formula	space group	theory	computed band gap [eV]	experiment
tetragonal Ba3Zr2S7	I4/mmm	DD-r2SCANH with spin-orbit coupling	1.54	Ba3Zr2S7 (P42/mnm): band gap 1.28 eV (single crystal, 295 K, photoluminescence peak)
monoclinic NbO2F	P21	HSE06	3.73	NbO2F (alloy, Pm-3m): band gap 3.2 eV